DFT results

When a neutral gold-on-aluminum antisite defect (Au_Al) in V4AuAlC2 [P-6m2] (simulation box of 32 atoms) is calculated with r2SCAN meta-GGA, the mean radial displacement of the defect's first coordination shell (positive outward) is 0.018 angstrom and the maximum host-atom displacement Δr_max is 0.038 angstrom.
We ran SCAN0 on In3GaN4 [R-3m] (at 2.5 GPa) and found that its calculated lowest direct bandgap is 2.565 eV.
We ran HSE06 hybrid DFT on a neutral O vacancy in BaOsCoO6 [P312] (27-atom cell) (remark: doubtful) and found that its calculated largest E_g near the Fermi energy is 1.293 eV, its calculated E_LUMO − E_HOMO is 1.293 eV, its total spin magnetic moment of the cell is 1 μB and its maximum atom-resolved spin moment is 1.014 μB.
When MgInGaTe4 [I-4] is calculated with r²SCAN+rVV10 shifted to the HSE06 gap, the calculated blueshift of the absorption onset from the bandgap is 0.05 eV, the direct absorption edge (α = 10 μm⁻¹) is 2.67 eV, the coefficient of direct absorption for 589 nm light is 0.00 per μm and the η_max of an ideal 0.5 μm thick solar cell (direct transitions only) is 18.1 %.
We ran r2SCAN meta-GGA on CaYNi4In2 [Pmm2] and found that its EFG tensor eigenvalue V_zz for Ca is 1.70 ×10²¹ V/m², its electric field gradient asymmetry η at the calcium nucleus is 0.25, its unsigned quadrupole coupling constant (QCC) of Ca is 1.68 MHz, its highest NQR transition frequency for Ca is 0.358 MHz, its EFG tensor eigenvalue V_zz for Y is 2.58 ×10²¹ V/m² and its electric field gradient asymmetry η at the yttrium nucleus is 0.55.
When LiRh2Si2 [P4/mbm] is calculated with r2SCAN meta-GGA, the enthalpy of formation is -0.8 eV/atom.
We ran r2SCAN meta-GGA on Cm2WN4 [Fddd] and found that its average volume per atom is 16 Å³/atom.
When IrCu8 [I4/mmm] is calculated with r2SCAN meta-GGA, the closest Cu–Cu contact distance is 2.49 angstrom and the Ir–Cu nearest-neighbor distance is 2.56 angstrom.
When Cs2CuI3Br [Immm] is calculated with r²SCAN+rVV10, the average volume per atom is 40 Å³/atom.
We ran r²SCAN+rVV10 on Nb9AsO25 [P4/n] ([110] axis strained by +3%, remaining dimensions unchanged) and found that its directionally averaged hole effective mass (harmonic mean) is 3.479 m_e, its ΔE vs. the undeformed cell is 10.88 meV per atom and its uniaxial normal stress (compression negative) is 8.201 GPa.
We ran r2SCAN meta-GGA on Cu6Zn2Ga [C2/m] and found that its imaginary part of the dielectric constant due to interband transitions at 0.5 eV is 46, its imaginary part of the dielectric constant due to interband transitions at 0.75 eV is 22, its imaginary part of the dielectric constant due to interband transitions at 1 eV is 15, its imaginary part of the dielectric constant due to interband transitions at 1.25 eV is 9.9, its imaginary part of the dielectric constant due to interband transitions at 1.5 eV is 6.3 and its imaginary part of the dielectric constant due to interband transitions at 2 eV is 6.4.
We ran r2SCAN meta-GGA on MgGa [I41/a] and found that its elastic stiffness constant C16 is -7.1 GPa.
We ran GGA-PBEsol on SrAgAuSiTe3Se [P1] and found that its enthalpy of formation is -0.5 eV/atom.
We ran r2SCAN meta-GGA on Na2TmWO4(PO4) [Ibca] and found that its average electron effective mass is 4.00 m_e.
We ran WC on A15 niobium-tin and found that its enthalpy of formation is -0.2 eV/atom. Measurements on NbSn0.3333 (alloy, Pm-3n) find a formation enthalpy of -21.59 kJ/mol (298 K, Knudsen effusion mass spectrometry at high temperature).
We ran HSE06 hybrid DFT on magnesium orthosilicate [P-3m1] (+2% isotropic strain within the (0001) plane) and found that its calculated E_gap is 6.5 eV. Experiment gives unstrained Mg2SiO4 (forsterite, Pnma) a band gap of 7.8 eV.
We ran r²SCAN+rVV10 shifted to the HSE06 gap on ordered Rb0.4Na0.6I [C2/m] and found that its refractive index along the b axis at 589 nm is 1.80, its 589 nm refractive index for polarization 14° off the c-axis is 1.81 and its refractive index at 589 nm in a direction 21° from the a axis is 1.82.
We ran r2SCAN meta-GGA on Ga5N2P2As [R3m] and found that its average DOS within approximately ±0.2 eV of the Fermi level is 0.050 states/eV per atom.
We ran GGA-PBEsol on MgCdCu2O4 [R3m] (remark: doubtful) and found that its average volume per atom is 12 Å³/atom.
We ran r2SCAN meta-GGA on an arsenic–cadmium defect pair (AsN–CdGa) in gallium nitride (remark: As_N–Cd_Ga can rearrange into a lower defect) and found that its E_b for As_N^{+1} + Cd_Ga^{0} ⇌ (As_N-Cd_Ga)^{+1} (isolated defects minus complex) is 0.77 eV, its E_b for As_N^{0} + Cd_Ga^{0} ⇌ (As_N-Cd_Ga)^{0} (isolated defects minus complex) is 0.66 eV and its E_b for As_N^{0} + Cd_Ga^{-1} ⇌ (As_N-Cd_Ga)^{-1} (isolated defects minus complex) is -0.20 eV.
We ran r2SCAN meta-GGA on ordered LiMg0.25Cd0.75 [P-4m2] and found that its calculated E_gap is 0.0 eV.
We ran r²SCAN+rVV10 with HSE06 band edges on P-4m2 CdZnTe2(001) [zincblende (100)] on P4/nmm CaHI(001) and found that its valence band offset ΔE_v (positive if lower in CaHI) is 1.54 eV and its conduction band offset ΔE_c (positive if lower in CaHI) is -0.840 eV.
We ran HSE06 hybrid DFT on SiGe [P-4m2] and found that its calculated E_gap is 1.0 eV. Experiment gives Si0.5Ge0.5 (alloy, amorphous) an optical gap of 1.45 eV (film, hydrogenated a-Si,Ge:H, about 50 at.% Ge, glow discharge, Tauc plot).
When In3GaAsSb3 [R3m] (+1.6% (10-10) biaxial strain, out-of-plane dimension fixed) is calculated with BEEF-vdW, the ΔE vs. the undeformed cell is 4.574 meV per atom and the average in-plane stress (tensile positive) is 1.332 GPa.
When ScNiGa2 [Cmcm] is calculated with r2SCAN meta-GGA, the ρ_calc is 6.60 g cm⁻³, the E_hull (compound itself excluded from the hull) is -44 meV per atom, the energy of cohesion is 4.28 eV/atom and the total density of states (TDOS) at E_F is 0.36 per eV per atom.
When TlRa2BiO6 [I4/m] is calculated with r²SCAN+SOC, the electronic band gap at the r2SCAN+SOC level is 0.10 eV.
When CoNi2Ir5 [P-4m2] is calculated with r2SCAN meta-GGA, the calculated E_gap is 0.0 eV.
We ran r²SCAN+rVV10 on Ag2HgZn2 [R-3m] and found that its enthalpy of formation is 0.0 eV/atom.
We ran LAK on B2 VRu [Pm-3m] (+3% uniaxial strain along [111]) and found that its average volume per atom is 14 Å³/atom. As measured, unstrained VRu (Pm-3m) has a volume of 13.37 Å³/atom (diffraction).
We ran HISS on Pd2InHf [P4/mmm] and found that its lowest zone-centre optic mode frequency (negative when imaginary) is 85.79 cm⁻¹.
We ran HSE06 hybrid DFT on interstitial Sb in GaAlSb2 [P-4m2] and found that its ZPL position for hole capture by a center of charge -1 is 0.66 eV, its relaxation energy for hole capture in charge state -1 is 0.13 eV, its mean phonon energy ħω for hole capture at q = -1 is 25 meV, its classical hole capture barrier (q = -1) is 0.56 eV, its luminescence peak if a centre of charge -1 captures a hole radiatively is 0.53 eV and its photoluminescence linewidth at 300 K for recombination of a valence-band hole with the defect in charge state -1 is 0.20 eV.
When Sc3Bi [I4/mmm] is calculated with r2SCAN meta-GGA, the ħω_p (intraband, unscreened) is 2.84 eV, the minimum unscreened ħω_p over polarizations is 2.17 eV, the lowest plasmon energy is 14.01 eV, the total solar absorptance of an opaque surface is 49 %, the daylight transmittance of a 10 nm film is 29 % and the spectral width of the hyperbolic regime is 0.00 eV.